Calculated properties

Formula & Space group & System & Theory & Remark & Result & lab value \\
\hline
LiBSe2 & I-42d & - & r2SCAN & - & heat of formation -0.66 eV atom⁻¹ & - \\
Sb substituting for Ge at the Al(001)/Ge(001) interface & - & 1.55×10¹⁴ per cm² & r2SCAN & the reference site may not be converged; an idealized interface; this method failed its lab check & segregation energy from bulk Ge -0.90 eV & - \\
MgCdZn$_{4}$S$_{6}$ & P3m1 & neutral point defect $\mathrm{v_{S}}$ (site 1 of 6), 36-atom cell & DD-r2SCANH & - & calculated largest eigenvalue gap in the neighborhood of the Fermi level 2.988 eV; calculated electronic gap between occupied and empty levels 2.988 eV & - \\
rhombohedral Sb$_{2}$Te$_{3}$ & R$\bar{3}$m & - & SCAN & without LO-TO splitting & highest optical phonon frequency at Γ 168 1/cm & highest zone-centre phonon 165 cm⁻¹ (rhombohedral, Raman spectroscopy) \\
VNiB & Pnma & - & r2SCAN & - & net spin moment 0.00 μB/atom & - \\
Ca$_{8}$Zn$_{3}$CoSi$_{8}$O$_{28}$ & P$\bar{4}$ & - & r2SCAN+U & - & m$_{e}$* 0.49 m0 & - \\
Li$_{2}$CN$_{2}$ & I4/mmm & electron transport & r2SCAN + SOC & - & Seebeck coefficient at 600 K and a carrier concentration of 1e+18 cm⁻³ -584 μV K⁻¹; Seebeck coefficient at 600 K and a carrier concentration of 1e+19 cm⁻³ -387 μV K⁻¹; Seebeck coefficient at 600 K and a carrier concentration of 1e+20 cm⁻³ -202 μV K⁻¹; Seebeck coefficient at 600 K and a carrier concentration of 1e+21 cm⁻³ -69 μV K⁻¹ & - \\
Ba$_{2}$Bi$_{2}$O$_{5}$ & P4/mmm & - & r2SCAN & - & calculated bandgap 0.00 eV & - \\
Mg3RhZn8 & R3m & - & r2SCAN & - & Fermi-level DOS projected onto Rh 4d orbitals (per eV per Rh atom) 0.39; Fermi-level DOS projected onto Zn 3d orbitals (per eV per Zn atom) 0.005 & - \\
C12H15NO4S & P-1 & - & r2SCAN+rVV10 shifted to the HSE06 gap & - & long-wavelength limit of the optical refractive index n$_{∞}$ 1.68; high-frequency dielectric constant ε$_{∞}$ 2.81; RI at 589 nm 1.71; double refraction at long wavelengths 0.205; refractive-index anisotropy at 589 nm 0.235; Abbe coefficient 26 & - \\
RbSiSe3 & P-1 & - & r2SCAN+rVV10 & - & energy above the ground-state hull 35 meV/atom; cohesive energy E$_{c}$ 3.59 eV atom⁻¹; mass per unit volume 3.92 g/cm3 & - \\
Br$_8$K$_2$PuSn & P2/m & - & r2SCAN+rVV10 & - & m$_{e}$* 3.40 m0 & - \\
Hf$_{3}$SnN$_{2}$ & P6$_{3}$/mmc & - & r2SCAN & - & heat of formation -1.36 eV atom⁻¹ & - \\
ErPdPb & P-62m & - & r2SCAN & - & ⟨q$_{Bader}$⟩(Er) 1.60 e; ⟨q$_{Bader}$⟩(Pd) -1.17 e; ⟨q$_{Bader}$⟩(Pb) -0.44 e & - \\
Cu2Co3PtAl2 & Pmmm & - & HISS & - & net spin moment 0.66 μB/atom & - \\
Ti2GeSi3 & Pmmn & - & r2SCAN & metallic, and in good metals electrons carry most of the heat & electronic thermal conductivity κ$_{e}$ at 300 K estimated using the Wiedemann-Franz law 38 W m⁻¹ K⁻¹; Pugh's ratio B/G 1.23; v$_{l}$ 7.52 km/s; transverse sound velocity 4.70 km/s; average acoustic velocity 5.17 km/s; Θ$_{D}$ 630 K; minimum lattice contribution to the thermal conductivity 1.6 W m⁻¹ K⁻¹ & - \\
Ca$_{2}$MgAu$_{3}$Al$_{4}$ & P$\bar{4}$m2 & - & r2SCAN & - & (ρλ)_max (worst transport axis) 15.9 ×10⁻¹⁶ Ω m² & - \\
Ba$_{5}$GaI$_{5}$ & C2/m & - & r2SCAN+rVV10 & - & stiffness matrix element C$_{44}$ 3.8 GPa; stiffness matrix element C$_{55}$ 11.3 GPa; stiffness matrix element C$_{66}$ 5.2 GPa; stiffness matrix element C$_{15}$ -6.4 GPa; stiffness matrix element C$_{35}$ 3.6 GPa & - \\
β-CsBiS2 & P21/c & - & r2SCAN+rVV10 shifted to the HSE06 gap & - & calculated blueshift of the absorption onset from the bandgap 0.28 eV; energy at which direct absorption first reaches 10 per micrometre 3.04 eV; absorption coefficient at 589 nm from direct transitions 0.00 per μm; theoretical maximum power conversion efficiency of a 0.5 μm thick solar cell from direct absorption 9.2 % & - \\
Pd$_{2}$AgBi & Fm$\bar{3}$m & - & r2SCAN+rVV10 & - & mass per unit volume 12.31 g/cm3; energy above the convex hull of competing phases 10 meV/atom; cohesive energy E$_{c}$ 3.86 eV atom⁻¹; DOS at E$_{F}$ 0.33 per eV per atom & - \\
TlAgO$_{2}$ & R$\bar{3}$m & - & HSE06 & - & average volume per atom 16.2 A^3/atom & - \\
Ca5Si2O8(CO3) & P21/c & La on Ca's site, site 4e at 0.04 0.06 0.26 & HSE06 & - & (+/-) thermodynamic transition level above the valence band edge 4.96 eV; (+/-) thermodynamic transition level below the conduction band edge 1.44 eV & - \\
RbZrS$_{2}$F & P2$_{1}$/m & at 300 K & r2SCAN+rVV10 & - & phonon frequency at which cumulative κ$_{lat}$ reaches 50% of the total 49 1/cm; phonon frequency at which cumulative κ$_{lat}$ reaches 90% of the total 226 1/cm & - \\
NaDyS$_{2}$ & R$\bar{3}$m & electron transport & r2SCAN + SOC & - & Seebeck coefficient at 600 K and a carrier concentration of 1e+18 cm⁻³ -625 μV K⁻¹; Seebeck coefficient at 600 K and a carrier concentration of 1e+19 cm⁻³ -427 μV K⁻¹; Seebeck coefficient at 600 K and a carrier concentration of 1e+20 cm⁻³ -235 μV K⁻¹; Seebeck coefficient at 600 K and a carrier concentration of 1e+21 cm⁻³ -83 μV K⁻¹ & - \\